Calculated properties

P63/mmc TaS2(0001) on P4/nmm SmSF(001) was studied in r2SCAN+rVV10, where its shortest interatomic distance across the interface equals 3.39 angstrom and its interface dipole equals 0.0311 eV.
trigonal silica (01-11) with a monoclinic magnesium metavanadate (001) overlayer was studied in r2SCAN+rVV10, where its shortest interatomic distance across the interface equals 1.63 angstrom.
Within r2SCAN+U, CsPuBr6 [R-3m] is found to have a largest sphere-integrated spin magnetisation of 3.72 μB.
AgYCaGe [F-43m] was studied in r2SCAN meta-GGA, where its average volume of calcium atoms by Bader partitioning equals 13.8 Å³, its average volume of yttrium atoms by Bader partitioning equals 17.4 Å³, its average volume of silver atoms by Bader partitioning equals 29.0 Å³ and its average volume of germanium atoms by Bader partitioning equals 33.2 Å³.
Experiment gives unstrained MnB (Pnma) a volume of 8.59 Å³/atom (300 K, diffraction). FeB-type MnB [Pnma] (-0.75% biaxial strain in the (010) plane) was studied in r2SCAN meta-GGA, where its volume per atom equals 8.2 Å3/atom.
Within r2SCAN meta-GGA, Cu2Mg3Y [P6_3/mmc] is found to have a CIE L* of 80, a color coordinate a* of 10, a yellowness (b*) of -7 and a C* (CIELAB color) of 12.
CsLa(SeO4)2 [P-3] was studied in r2SCAN shifted to the HSE06 gap, where its static refractive index n(0) equals 1.61, its high-frequency dielectric constant ε∞ equals 2.60, its refractive index at 589 nm equals 1.63, its birefringence Δn at long wavelengths equals 0.030, its birefringence at a wavelength of 589 nm equals 0.031 and its reciprocal dispersive power equals 52.
Tl2CsSbCl6 [R3] was studied in r2SCAN+rVV10 shifted to the HSE06 gap, where its static refractive index n(0) equals 1.93, its high-frequency dielectric constant ε∞ equals 3.73, its refractive index at 589 nm equals 2.00, its birefringence Δn at long wavelengths equals 0.054, its birefringence at a wavelength of 589 nm equals 0.063 and its reciprocal dispersive power equals 19.
SrPtSb [P63/mmc] was studied in SevenNet-0 (machine-learned potential), where its E_form equals -0.96 eV atom⁻¹.
Within DFT (PBEsol), the neutral point defect Ba_i in VBa2PO7 [Cm] (33-atom simulation cell) is found to have a total magnetic moment per cell of 2 μB and a max. atomic spin moment ms of 0.590 μB.
TaHf4ScGe4 [P4/m] was studied in r2SCAN meta-GGA, where its calculated band gap equals 0.00 eV.
Hole carriers in ZnKPO4 [Pna2_1] was studied in r2SCAN with spin–orbit coupling (remark: The holes are so heavy that they may hop rather than move in bands, which the calculation assumes), where its 300 K Seebeck coefficient when doped to 1e+18 carriers per cubic centimeter equals 782 uV/K, its 300 K Seebeck coefficient when doped to 1e+19 carriers per cubic centimeter equals 583 uV/K, its 300 K Seebeck coefficient when doped to 1e+20 carriers per cubic centimeter equals 385 uV/K and its 300 K Seebeck coefficient when doped to 1e+21 carriers per cubic centimeter equals 190 uV/K.
Within r2SCAN meta-GGA, the RuSb2S(010) surface [P2_1/c] (remark: may be polar) is found to have a surface energy of 0.67 J m⁻².
Within r2SCAN meta-GGA, MnTaTi [Imma] is found to have an interband imaginary permittivity ε″ at 3 eV of 20 and an interband imaginary permittivity ε″ at 5 eV of 12.
Pd3CaBa2Sb4 [P-4m2] was studied in r2SCAN+rVV10, where its average volume of barium atoms by Bader partitioning equals 27.1 Å³, its average volume of calcium atoms by Bader partitioning equals 14.2 Å³, its average volume of palladium atoms by Bader partitioning equals 24.2 Å³ and its average volume of antimony atoms by Bader partitioning equals 30.7 Å³.
FeSi-type RuSi [P2_13] (-3% strain applied along the [001] axis) was studied in r2SCAN meta-GGA, where its volume per atom equals 12.9 Å3/atom.